Calculated properties

Q: What does PET-MAD-S 1.6+D3(BJ) (machine-learned potential) give for tetragonal NaCuAl₂Se₄ in I4̄?
A: The lowest optical phonon at the zone centre (negative if imaginary) is 57.54 cm⁻¹.

Q: What does HSE12 give for RbSnAs in R3m?
A: The volume is 33.6 Å³/atom.

Task: estimate the HSE06 result for GaAs(110) covered by CuInSe₂(110).
Answer: valence offset (film less substrate) -0.21 eV

Q: What does r2SCAN give for monoclinic Hf₂TiNi₄As₄ in Pm?
A: The formation energy is -0.78 eV/atom.

Task: estimate the r2SCAN with HSE06 band edges result for a Si vacancy in hexagonal La₃CuSiS₇ in P6₃ (at the chemical potential limit most favorable to the defect) (remark: further charges may be stable).
Answer: formation energy with Fermi level in mid gap 2.05 eV

Task: estimate the r2SCAN result for monoclinic Y₆IrSe₅ in C2/m.
Answer: electrons per atom (filled shells, Y 4d) 2.1, electrons per atom (filled shells, Ir 5d) 7.9, band centre from the Fermi level (filled shells, Ir 5d) -2.78 eV, electrons per atom (filled shells, Se 4p) 4.7 and band centre from the Fermi level (filled shells, Se 4p) -4.59 eV

Task: estimate the r2SCAN+rVV10 result for triclinic C₈H₃₄Al₂N₆O₁₆P₄ in P1̄.
Answer: energy above hull 52 meV/atom, cohesive energy 4.44 eV/atom and density 1.80 g/cm³

Task: estimate the r2SCAN result for tetragonal La₂YIn in I4/mmm.
Answer: electrons per atom (filled shells, La 5d) 2.4, band centre from the Fermi level (filled shells, La 5d) -1.17 eV, electrons per atom (filled shells, La 4f) 0.1, band centre from the Fermi level (filled shells, La 4f) -0.77 eV, electrons per atom (filled shells, Y 4d) 1.8 and band centre from the Fermi level (filled shells, Y 4d) -1.09 eV

Task: estimate the r2SCAN result for AuGa₂ deposited on Ga₂AsSb(001).
Answer: interface energy 0.42 J/m²

Q: What does r2SCAN give for monoclinic BaSr₂RhO₆ in P2₁/c?
A: The mean field temperature is 26 K, the Curie Weiss temperature is -35 K, the magnon bandwidth is 5.2 meV and the fastest magnon speed is 4.1 km/s.

Q: What does r2SCAN+U give for W2O5 in Cmmm (remark: One compound that might be among its lowest competing phases, W8O21 (from the Materials Project, space group Pbam, with 116 atoms in its primitive cell), went uncalculated, so the energy above the hull may be too low)?
A: The energy above hull is 59 meV/atom.

Q: What does r2SCAN give for the orthorhombic Sc₇AsS₅(001) surface in Cmcm (terminated by a half layer of S, with Sc beneath)?
A: The work function is 3.93 eV.